Simulation summary

At the HSE06 hybrid DFT level, BiCuP$_{2}$O$_{8}$ in P2$_{1}$/m shows a calculated least direct gap of 0.84 eV and a calculated band gap with spin-orbit coupling of 0.80 eV.
According to HSE06 hybrid DFT, TiNa$_{2}$PoO$_{6}$ in R3 has a calculated least direct gap of 2.89 eV, a calculated band gap with spin-orbit coupling of 2.87 eV and a calculated least direct gap with spin-orbit coupling of 2.91 eV.
At the HSE06 hybrid DFT level, Si3N4 in R-3 shows a calculated least direct gap of 5.38 eV. In the lab, Si3N4 (cubic spinel, Fd-3m) shows a band gap of 4.8 eV (powder, soft X-ray absorption and emission spectroscopy).
According to r2SCAN meta-GGA, LaZnB5O10 in P21/c has a calculated least direct gap of 5.61 eV.
According to r²SCAN+U+rVV10, Fe$_{5}$Na$_{4}$O$_{10}$ in P-1 has a calculated least direct gap of 0.94 eV.
According to r2SCAN meta-GGA, InCdF$_{5}$ in C2/c has a calculated least direct gap of 4.08 eV.
At the HSE06 hybrid DFT level, Cd$_{2}$Si$_{2}$AsP$_{3}$ in C2 shows a calculated least direct gap of 1.91 eV.
At the G0W0@r²SCAN level, monoclinic zinc diarsenide (on the r2SCAN structure) shows a calculated least direct gap of 1.00 eV. Experimentally, ZnAs2 (P21/c) has a band gap of 1.05 eV (monoclinic, exciton optical spectroscopy).